Ca<sub>4</sub>ZnO<sub>5</sub> (#166) by a hybrid's calculation of manganese's light (HSE06 ΔSCF on r2SCAN+U's structure, scaled to measurement) -> Mn²⁺ photoluminescence (PL) energy 1.664 eV
MgIn<sub>2</sub>N<sub>2</sub> (#166) by a hybrid's calculation of manganese's light (HSE06 ΔSCF on r2SCAN+U's structure, scaled to measurement) -> Mn²⁺ photoluminescence (PL) energy 1.913 eV
Sr<sub>2</sub>Ca<sub>2</sub>Be<sub>3</sub>(SO<sub>4</sub>)F<sub>12</sub> (#81) by a hybrid's calculation of manganese's light (HSE06 ΔSCF on r2SCAN+U's structure, scaled to measurement) -> Mn²⁺ photoluminescence (PL) energy 2.6 eV